DFT results

formula  symmetry  system  theory  remark  result  experiment
BeO (beryllium oxide)  P4<sub>2</sub>/mnm  under biaxial strain of +1% in the (100) plane  DFT-PBEsol  -  average volume per atom 7.2 Å³ per atom  unstrained BeO (P42/mnm): volume 6.97 Å³/atom (diffraction)
Pt2B  P63/mmc  -  vdW-DF3-opt1  -  formation energy per atom -0.18 eV atom⁻¹  -
Cu<sub>71</sub>Zr<sub>29</sub> amorphous alloy  -  -  DFT-r2SCAN  a learned potential made the glass; this method failed its lab check  total thermal conductivity κ<sub>tot</sub> at 600 K 9.98 W/(m K)  -
Ca11Re4O24  I41  -  DFT-r2SCAN  -  formation energy per atom -2.73 eV atom⁻¹  -
ordered Mg<sub>0.5</sub>Zn<sub>0.5</sub>O  P6<sub>3</sub>mc  at p = 6 GPa  DFT-HSE06  -  theoretical smallest valence-to-conduction band gap at the same k-point 3.556 eV  Mg0.5Zn0.5O (alloy, P63mc): band gap 4.5 eV (film)
ordered ZrIn<sub>0.5</sub>Al<sub>0.5</sub>(100) surface  I-4m2  6.2 Å thin film  BLYP  -  theoretical E<sub>g</sub> 0.00 eV  -
Mn3CrSe8  R-3m  -  DFT-PBEsol  -  bulk resistivity at room temperature 120.0 uOhm cm  -
NaOsOCl<sub>4</sub>  C2/m  atomically thin sheet, 2-layer stack  HSE06+D3(BJ)  doubtful  net spin moment 0.20 μB per atom  -
FeSn2(BO3)2  C2/m  -  r2SCAN+U+rVV10  -  magnitude of m<sub>s</sub>(Fe) with SOC 3.46 Bohr magnetons  -
Ba<sub>2</sub>GeP<sub>2</sub>  P2<sub>1</sub>/c  Se<sub>P</sub>, Wyckoff position 4e at (0.24, 0.6, 0.66)  r2SCAN+rVV10 with HSE06 band edges  -  unpaired electron count at charge +1 0.00; unpaired electron count at charge 0 1; unpaired electron count at charge -1 0.00  -
Rh<sub>4</sub>Sn<sub>3</sub>As  Pm  -  DFT-r2SCAN  -  shear modulus 47.1 GPa; E-modulus 127 GPa; Poisson ratio (ν) 0.35; crystal density 9.81 g/cc; bulk modulus B 133 GPa; universal anisotropy index (5G_V/G<sub>R</sub> + K<sub>V</sub>/K<sub>R</sub> − 6) 2.7  -
MgTiPdIn  P4mm  -  DFT-r2SCAN  -  compression modulus 86 GPa  -
Ba2CaOsO6  Fm-3m  -  DFT-r2SCAN  -  average volume per atom 14.6 Å³ per atom  volume 14.60 Å³/atom (diffraction)
Na<sub>2</sub>BiInTe<sub>4</sub>  P2/m  -  r2SCAN shifted to the HSE06 gap+SOC  -  n<sub>∞</sub> 3.53; high-frequency relative permittivity 12.5; n(589 nm) 3.55; zero-frequency electronic birefringence Δn(0) 0.479; birefringence at 589 nm 0.272; direct absorption edge (α = 1 μm⁻¹) 1.25 eV  -
Mg(H<sub>2</sub>SO<sub>4</sub>)<sub>2</sub>(HSO<sub>4</sub>)<sub>2</sub>  P2<sub>1</sub>/c  -  r2SCAN+rVV10  -  formation energy per atom -1.46 eV atom⁻¹  -
RbAgRuBr<sub>6</sub>  C2  -  r2SCAN+rVV10  -  main component V<sub>zz</sub> of the EFG tensor at Rb -2.19 ×10²¹ V/m²; Rb quadrupolar asymmetry parameter η<sub>Q</sub> 0.59; absolute value of eQV_zz/h at the rubidium nucleus 7.07 MHz; highest ν<sub>NQR</sub>(Rb) 3.73 MHz; main component V<sub>zz</sub> of the EFG tensor at Ag -3.35 ×10²¹ V/m²; Ag quadrupolar asymmetry parameter η<sub>Q</sub> 0.03  -
Mn<sub>6</sub>CoOs<sub>2</sub>  C2/m  -  DFT-r2SCAN  -  theoretical E<sub>g</sub> 0.00 eV  -
ZnGaF<sub>6</sub>  R-3  -  DFT-r2SCAN  -  number of electrons in occupied 3d states per Zn atom 9.7; barycentre of the filled part of the Zn 3d band referenced to the valence band edge E<sub>v</sub> -4.30 eV; number of electrons in occupied 4s states per Ga atom 0.4; barycentre of the filled part of the Ga 4s band referenced to the valence band edge E<sub>v</sub> -5.40 eV; number of electrons in occupied 4p states per Ga atom 0.5; barycentre of the filled part of the Ga 4p band referenced to the valence band edge E<sub>v</sub> -3.17 eV  -
Ni<sub>4</sub>Pd<sub>4</sub>Te  I4/mmm  -  DFT-r2SCAN  -  theoretical E<sub>g</sub> 0.00 eV  -
Hf<sub>2</sub>InN  P6<sub>3</sub>/mmc  -  revTPSS  -  average volume per atom 16.5 Å³ per atom  -
PtTeClF  P-1  -  vdW-DF-cx  -  formation energy per atom -0.93 eV atom⁻¹  -
hafnon (hafnium silicate)  -  F<sub>O</sub>  DFT-HSE06  -  total magnetization for charge state q = +1 0 Bohr magnetons  -
SrGaAlTe<sub>4</sub>  P4/nbm  for T = 600 K  r2SCAN+rVV10  -  lattice thermal conductivity along the a axis within a single 100 nm grain 0.62 W/(m K); intragrain lattice thermal conductivity along b for a grain size of 100 nm 0.62 W/(m K); intragrain lattice thermal conductivity along c for a grain size of 100 nm 0.97 W/(m K)  -
Y<sub>3</sub>Cu<sub>5</sub>  Cmcm  -  DFT-r2SCAN  -  energy width ΔE of the hyperbolic window 0.00 eV; interband ε<sub>2</sub> averaged over 800–2500 nm 53  -
C2H8Br2N4S2Se  P21/c  -  r2SCAN+rVV10  -  formation energy per atom -0.29 eV atom⁻¹  -
TiNbWAl  P4mm  -  TM  -  theoretical E<sub>g</sub> 0.00 eV  -
film of rhombohedral nickel titanate (0001) on cubic indium phosphide (111)B  -  -  r2SCAN+rVV10  -  ideal work of separation (W<sub>sep</sub>) 1.40 J/m2; smallest cross-interface atomic separation 2.10 Å; interface dipole barrier -0.400 eV  -
Na4Ni3MnO8  C2/m  -  r2SCAN+U  -  saturation magnetization 0.22 T  -
Rb<sub>4</sub>LiSn<sub>8</sub>TeI<sub>2</sub>BrCl<sub>16</sub>  P1  -  HSEsol  -  net spin moment 0.00 μB per atom  -
gamma-iron oxyhydroxide  Cmc2<sub>1</sub>  -  r2SCAN+U+rVV10  -  spontaneous polarization P<sub>s</sub> 21.9 μC/cm2; upper bound on the polarization switching barrier 30.0 meV atom⁻¹; potential-well depth of the polar phase (upper limit) 30.0 meV atom⁻¹; upper bound on the theoretical polarization switching field 36.9 MV/cm; energy difference ΔE (non-polar reference minus polar structure) 30.0 meV atom⁻¹  -
Rb<sub>2</sub>KNpCl<sub>6</sub>  P2<sub>1</sub>/c  -  r2SCAN+rVV10  -  site-resolved magnetic moment (Np) 3.68 Bohr magnetons  -
film of monoclinic arsenic telluride (100) on rhombohedral RbErS<sub>2</sub> (0001)  -  -  r2SCAN+rVV10 with HSE06 band edges  4f levels left out  valence band offset E<sub>v</sub>(As<sub>2</sub>Te<sub>3</sub>) − E<sub>v</sub>(RbErS<sub>2</sub>) -0.455 eV; conduction band offset E<sub>c</sub>(As<sub>2</sub>Te<sub>3</sub>) − E<sub>c</sub>(RbErS<sub>2</sub>) -2.95 eV  -